Benchmark for rutile MgF2 (P42/mnm)

Lattice constant a: experiment: 4.64 Å (rutile); 4.66 Å (rutile) | calculated: DFT-r2SCAN 4.622 Å; PBE+D3 4.658 Å; SCAN 4.597 Å; DFT-HSE06 4.641 Å; r2SCAN+rVV10 4.605 Å; PBE0 4.639 Å; DFT (LDA) 4.555 Å; revPBE+D3 4.677 Å; DFT-PBE 4.684 Å; OFR2 4.606 Å; HSE06+D3 4.601 Å; r2SCAN+D4 4.611 Å; B3LYP 4.659 Å; DFT-PBEsol 4.626 Å
C66: experiment: 97.8 GPa (single crystal, 298 K, ultrasonic pulse); 96 GPa (single crystal); 95.5 GPa (tetragonal, single crystal, 298 K) | calculated: SCAN 106 GPa; LAK 107 GPa; DFT (LDA) 107 GPa; DFT-PBE 85.8 GPa; DFT-r2SCAN 102 GPa; HSE06+D3 104 GPa; revTPSS 93.1 GPa; DFT-HSE06 95.3 GPa; optB86b-vdW 94.4 GPa; PBE0 95.6 GPa; RPBE 75.4 GPa; BEEF-vdW 85 GPa; DFT-PBEsol 94 GPa; r2SCAN+D4 104 GPa
Lattice constant c: experiment: 3.052 Å (rutile, single crystal, 298 K, single-crystal X-ray diffraction); 3.053 Å; 3.052 Å (rutile, tetragonal, 300 K, synchrotron powder XRD) | calculated: LAK 3.04 Å; PBE0 3.056 Å; RPBE 3.134 Å; OFR2 3.039 Å; rev-vdW-DF2 3.076 Å; DFT-HSE06 3.054 Å; r2SCAN+rVV10 3.039 Å; vdW-DF3-opt2 3.069 Å; BLYP 3.1 Å; DFT (LDA) 3.012 Å; BEEF-vdW 3.114 Å; SCAN 3.026 Å; DFT-r2SCAN 3.046 Å; DFT-PBEsol 3.055 Å
Transverse speed of sound: experiment: 4.14 km/s (rutile, polycrystal); 4.164 km/s (rutile, polycrystal, 298 K, ultrasonic pulse) | calculated: r2SCAN, from the elastic constants 4.16 km/s; PBE0 4.147 km/s; GAM 4.07 km/s; DFT-PBEsol 4.041 km/s; DFT-HSE06 4.151 km/s; DFT-r2SCAN 4.16 km/s
Entropy at 300 K: experiment: 57.2 J/(mol K) (standard entropy, rutile, 298 K); 57 J/(mol K) (standard entropy, tetragonal); 57.24 J/(mol K) (standard entropy, sellaite, 298 K) | calculated: DFT-PBEsol 57.66 J/(K mol MgF2); DFT-r2SCAN 54.9 J/(K mol MgF2)
C44: experiment: 55.2 GPa (single crystal, 298 K, ultrasonic pulse); 55.4 GPa (single crystal); 56.64 GPa (single crystal, 300 K) | calculated: revPBE 47.7 GPa; HSE06+D3 57.3 GPa; B3LYP 55 GPa; r2SCAN+rVV10 57.4 GPa; BEEF-vdW 52.3 GPa; DFT-PBEsol 52.93 GPa; DFT-HSE06 55.35 GPa; revPBE+D3 51.6 GPa; MS2 55.9 GPa; MACE-MPA-0 (machine-learned potential) 54.83 GPa; DFT (LDA) 55.4 GPa; PBE0 55.25 GPa; DFT-r2SCAN 57.1 GPa; DFT-PBE 50.1 GPa
Band gap: experiment: 12.4 eV (reflectance) | calculated: DFT-PBEsol 6.89 eV; LAK, on the r2SCAN structure 7.94 eV; TASK, on the r2SCAN structure 11.01 eV; PW91 6.91 eV; mBJ 10.83 eV; GW (G0W0@PBEsol) 11.43 eV; TPSSh 8.61 eV; DFT-r2SCAN 8.07 eV; DFT-HSE06 9.47 eV; DFT-PBE 6.85 eV; PBE0 10.15 eV; GW (G0W0@PBE) 11.32 eV; GW (G0W0@r2SCAN) 12.57 eV; r2SCAN0 10.96 eV
Highest zone-center phonon (calculated without LO-TO splitting): experiment: 515 cm⁻¹ (polarized Raman scattering at room temperature); 511.2 cm⁻¹ (rutile, single crystal, 300 K, Raman spectroscopy) | calculated: DFT-r2SCAN 517.5 cm⁻¹; vdW-DF-cx 495 cm⁻¹; PBE0 511 cm⁻¹; PET-OMat-S (machine-learned potential) 490.6 cm⁻¹; rev-vdW-DF2 500 cm⁻¹; rVV10 503 cm⁻¹; CHGNet 0.3.0 (machine-learned potential) 458.6 cm⁻¹; PBE+D3 490.4 cm⁻¹; DFT-PBE 493.5 cm⁻¹; PBE+U 493.4 cm⁻¹; DFT-HSE06 511 cm⁻¹; DFT (LDA) 525 cm⁻¹; DFT-PBEsol 507 cm⁻¹; BLYP 484 cm⁻¹
C11: experiment: 138 GPa (single crystal); 140.8 GPa (single crystal, 300 K); 137 GPa (tetragonal, single crystal, 298 K) | calculated: DFT-r2SCAN 144 GPa; PBE+D3 132 GPa; rev-vdW-DF2 131 GPa; DFT-HSE06 138.9 GPa; vdW-DF3-opt2 133 GPa; DFT-PBE 126 GPa; PBE0 138.6 GPa; GAM 130.9 GPa; BLYP 125 GPa; DFT-PBEsol 133.8 GPa; r2SCANh 146 GPa; MS2 141 GPa; optB88-vdW 134 GPa; DFT (LDA) 148 GPa
Cohesive energy: experiment: 363.7 kcal/mol, or 5.257 eV per atom (298 K); 4.91 eV per atom (heats of formation) | calculated: diffusion Monte Carlo on cohesion (with LDA's fixed nodes) 4.97 eV/atom; DFT-r2SCAN 4.99 eV/atom; DFT-PBE 4.79 eV/atom; the RPA on formation and cohesion (on r2SCAN's orbitals) 4.76 eV/atom; RPA, on the r2SCAN structure 4.76 eV/atom; r2SCAN+rVV10 5.07 eV/atom; diffusion Monte Carlo, on the r2SCAN structure 4.97 eV/atom; AFQMC 4.995 eV/atom; AFQMC, on the r2SCAN structure 4.99 eV/atom